Simulation summary

1. Ba3 Ca1 S4 (P4/mmm): r2SCAN+rVV10 average Bader charge of Ba 1.45 e, average Bader charge of Ca 1.57 e, average Bader charge of S -1.48 e
2. Sn1 Ti2 (I4/mmm): r2SCAN minimum optical phonon frequency ω_min at the Γ point (imaginary modes negative) 191.8 cm^-1
3. Ca1 Eu2 Mo1 O6 (P21/c): r2SCAN magnetization 1.21 T, spin polarization at the Fermi level 100 %
4. Mg6 Mo1 (Fm-3m): HSE06 electronic DOS in a window of about ±0.2 eV centered on the Fermi energy 0.578 states/eV per atom
5. Ge2 Pt1 Y2 (C2/m): r2SCAN rigidity modulus 55.0 GPa, E 140 GPa, Poisson ratio (ν) 0.27, density 8.24 g/cc, K 101 GPa, universal anisotropy factor A_U 0.21
6. P-4m2 InGaSb2(001) [zincblende (100)] on P-43n Ag3PO4(100): r2SCAN+rVV10 work of separation 1.40 J/m², shortest distance across the interface 2.02 Å
7. Al1 In4 N5 (I-4m2): PET-MAD-S 1.6 (machine-learned potential) minimum optical phonon frequency ω_min at the Γ point (imaginary modes negative) 84.67 cm^-1
8. LaAgIn2 (R3m): optB88-vdW E_f -0.36 eV/atom
9. Mo1 O5 Zn3 (P1): r2SCAN density 5.97 g/cc, E_compound − E_competing phases 70 meV atom⁻¹, E_coh per atom 4.43 eV/atom, DOS(E_F) 0.06 per eV per atom
10. chalcopyrite BeGeP2: PET-OMAD-S (machine-learned potential) shear modulus (VRH average) 57.63 GPa, Young's modulus E in the Hill approximation 141.2 GPa, single-crystal elastic constant C11 140.2 GPa, single-crystal elastic constant C12 57.69 GPa, single-crystal elastic constant C13 58.03 GPa, single-crystal elastic constant C33 144.1 GPa
11. rock-salt TaC (Fm-3m): r2SCAN, from the Fermi surface directionally averaged Drude plasma energy 8.48 eV [lab value: plasma energy = 7.9 eV (fit to optical phase data)]
12. chalcopyrite CuGaSe2 (I-42d), +1% biaxial strain in the (100) plane: HSE06 lattice parameter c 11.22 Å, density 5.408 g/cc, mean NN distance 2.437 Å, shortest Ga–neighbor distance in the first coordination shell 2.434 Å, maximum first-shell bond length around gallium 2.436 Å, strain perpendicular to the (100) plane -1.148 % [lab value: unstrained CuGaSe2 (chalcopyrite, I-42d): a = 5.607, c = 11.054 Å, density = 5.56 g/cm³]
13. Ag3 Ba2 Ga4 In1 (P-4m2): r2SCAN bulk modulus 54 GPa
14. Mg2SiO4 (P-3m1): r2SCAN E_above_hull 66 meV atom⁻¹, E_coh per atom 5.79 eV/atom, density 3.20 g/cc [lab value: Mg2SiO4 (forsterite, Pnma): density = 3.222 g/cm³]
15. TaW2 (Fmmm): r2SCAN E_f -0.07 eV/atom
16. Ti3PtN (Pm-3m): TPSS computed band gap E_g 0.00 eV
17. Y2ZnAl (Imm2): PET-OMAD-S (machine-learned potential) shear modulus (VRH average) 28.71 GPa, Young's modulus E in the Hill approximation 73.92 GPa, total-energy difference E − E_Fm-3m 69.18 meV atom⁻¹, Poisson's ratio from the Hill-averaged bulk and shear moduli 0.287, longitudinal sound velocity v_l (polycrystalline) 4.368 km s⁻¹, polycrystalline shear wave velocity 2.387 km s⁻¹
18. Al1 Co2 La1 (R-3m): r2SCAN + spin-orbit coupling orbital moment μ_L of Co for spins parallel to the c axis 0.056 μB, Co orbital magnetic moment (spin quantization axis along a) 0.076 μB
19. perovskite CuSeO3 (Pnma), neutral selenium vacancy (V(Se)), Se-rich: r2SCAN energy of formation with atoms fixed at their unrelaxed positions 7.57 eV, ΔM_net 0.0 μB
20. Ag3 Zn1 (Pmmn): r2SCAN ε′(633 nm) -23, imaginary part of the dielectric function at 633 nm 4.6
21. Mo8 Nb1 W2 (C2/m): r2SCAN Drude plasma energy ħΩ_p 6.83 eV, r.m.s. Fermi speed 7.87 ×10⁵ m/s, interconnect figure of merit ρλ 8.76 ×10⁻¹⁶ Ω m², ħω_p,min 6.58 eV, largest principal plasma frequency 7.09 eV, resistivity–mean free path product along the best axis 8.42 ×10⁻¹⁶ Ω m²
22. Bi1 O2 Y2 (I4/mmm), palladium substituting for bismuth (Pd(Bi)), 1 in 5: r2SCAN+SOC (remark: doubtful: it includes the strain energy of another functional's geometry) ΔE_sub 1.05 eV
23. Ba1 Cd1 Sb2 (P4/nmm): r2SCAN E_f -0.76 eV/atom
24. Au1 La1 Y1 (P4/nmm): r2SCAN average Bader charge of La 1.12 e, average Bader charge of Y 1.50 e, average Bader charge of Au -2.63 e
25. Rb2 Sc1 Te4 Y1 (P2/m), rubidium-on-yttrium antisite (Rb(Y)): r2SCAN+rVV10 with HSE06 band edges (remark: further charges may be stable) E(-1/-2) - E_VBM 0.32 eV, E_CBM - E(-1/-2) 1.44 eV
26. N3 Sc1 Y2(10-11) surface (P-3m1), top layer a half-occupied layer of Sc, then N, from the bulk band edges: HSE06 E_vac − E_CBM 2.13 eV
27. Cl6 Hg1 Na1 Y1 (P-31c): r2SCAN+rVV10 V_zz(Na) 0.027 ×10²¹ V/m², EFG asymmetry (Na) 0.00, absolute value of the nuclear quadrupole coupling constant of sodium 0.068 MHz, highest NQR transition frequency for Na 0.034 MHz, V_zz(Y) 0.47 ×10²¹ V/m², EFG asymmetry (Y) 0.00
28. Cd1 Hg1 S2, thin film exposing the (100) face, about 10 Å thick ({110} on the underlying cubic axes), with Se for the outermost S: LDA E_vac − E_CBM 4.73 eV
29. Ba1 Pd1 Sb2 Zn1 (P4/nmm): r2SCAN+rVV10 mean imaginary part of the interband dielectric function from 800 to 2500 nm 24
30. CsTl2NbSe4 (I222): r2SCAN+rVV10 electronic density of states N(E_F) with SO coupling 0.009 per eV per atom
31. Er1 Ga4 Ti2 (I4/mmm): MS-B86bl net spin moment 0.41 μ_B/atom [lab value: saturation moment per atom = 1.286 μB (magnetisation)]
32. CsNa2Pb2Br7 (I4/mmm): r2SCAN+rVV10 shifted to the HSE06 gap computed onset–gap separation (E_onset − E_gap) 0.01 eV, photon energy hν at the 10 per micron onset of direct absorption 3.28 eV, optical absorption coefficient for vertical transitions at a wavelength of 589 nm 0.00 per μm, limiting efficiency of a 0.5-micrometre-thick solar cell based on the direct absorption spectrum 10.3 %